First-principles data

r²SCAN run on TlMoO3 [Pm-3m] finished: ρ_calc = 9.17 g/cc, signed distance to the hull of all other phases (positive above) = 132 meV atom⁻¹, energy of cohesion = 4.92 eV atom⁻¹, electronic density of states at the Fermi level N(EF) = 0.24 per eV per atom
LDA against the same mixture run on Hg4SeS3 [Pm], compare: mixture finished: energy above the competing phase assemblage in the local-density approximation = 47 meV atom⁻¹
GGA-PBEsol run on Rh3TiTe6 [P-31c] finished: magnetic moment = 0.00 Bohr magnetons per atom
r²SCAN run on Lu2NbO5(OH) [Cc] finished: ρ_calc = 7.47 g/cc, signed distance to the hull of all other phases (positive above) = 75 meV atom⁻¹, energy of cohesion = 6.56 eV atom⁻¹
r²SCAN run on B1 tantalum monocarbide finished: ρ(300 K) = 20.2 micro-ohm cm [lab value: resistivity = 30 μΩ cm (fcc, 293 K)]
GGA-PBE run on 4H-SiC [P63mc], +1.6% biaxial strain in the (11-20) plane, other dimensions held finished: conduction-band effective mass = 0.35 mₑ [lab value: unstrained SiC (4H, P63mc): electron mass = 0.4 m_e (per valley with 3 valleys, used for Richardson constant on (0001))]
r2SCAN+rVV10 run on SnTaO2F3 [P-1] finished: volume = 16.3 Å3/atom
PET-MAD-S 1.6 (machine-learned potential) run on rock-salt hafnium mononitride [Fm-3m] finished: volume = 11.6 Å3/atom [lab value: volume = 11.53 Å³/atom (diffraction)]
r²SCAN run on MgHgSn [P4mm] finished: total solar absorptance of a smooth, flat surface = 15 %, localized surface plasmon resonance quality factor −ε1/ε2 at 532 nm = 1.91, reflectivity R(λ = 532 nm) = 85 %, daylight transmittance at a film thickness of 10 nm = 14 %, polarised reflectance contrast ΔR at 532 nm = 2 points, median-to-maximum ratio of the plasma frequencies along the three principal axes = 1
GGA-PBE run on ScIr3B2 [P6/mmm] finished: G-modulus = 132 GPa, tensile modulus = 338 GPa
r2SCAN+rVV10 run on K3Pd4Bi4 [Pm] finished: formation enthalpy = -0.32 eV atom⁻¹
r²SCAN run on InGaAl2O6 [R3] finished: hole eff. mass (directional harmonic avg.) = 1.880 mₑ
r²SCAN run on Rb2PbSnO3 [R3m] finished: formation enthalpy = -1.48 eV atom⁻¹
r²SCAN run on RhPb [P6/mmm] finished: formation enthalpy = -0.15 eV atom⁻¹ [lab value: formation enthalpy = -33 kJ/mol (high-temperature direct synthesis calorimetry)]
GGA-PBE run on NiAl2 [P-3m1] finished: N(E) within ~0.2 eV of EF = 0.429 states/eV per atom
r2SCAN+U fit to orders run on AgMn2O4 [P2/m], transition: Curie finished: Curie-Weiss temperature from energy mapping = 158 K
r²SCAN run on Li2Ni3F12 [P-1] (remark: the magnetic order is undecided) finished: maximum local moment m_max = 1.65 μB, volume magnetization μ0M = 0.13 T, E(lowest non-FM order) − E(FM) = 0.0 meV per magnetic atom
r2SCAN+U+rVV10 run on AlMoSCl4 [C2/c] finished: ρ_calc = 3.19 g/cc
LDA run on VMnAs [P-62m] (remark: the magnetic order is undecided) finished: magnetic moment = 0.01 Bohr magnetons per atom
r²SCAN run on Rb2TlPdCl5 [Pmma] finished: maximum local moment m_max = 0.81 μB, volume magnetization μ0M = 0.00 T, E(lowest non-FM order) − E(FM) = -95 meV per magnetic atom
GGA-PBE run on RuNi [P4/mmm] finished: ρ0λ along c = 4.631 10⁻¹⁶ Ω m²
r²SCAN run on Li4ZnWN4 [Pmmn] finished: formation enthalpy = -0.77 eV atom⁻¹
r²SCAN run on Ti5Si3 (pentatitanium trisilicide) [P63/mcm] finished: calculated Eg = 0.00 eV [lab value: band gap = 0 eV (metallic, no gap)]
r2SCAN+U run on La4Co3O10 [I4/mmm] finished: volume = 12.0 Å3/atom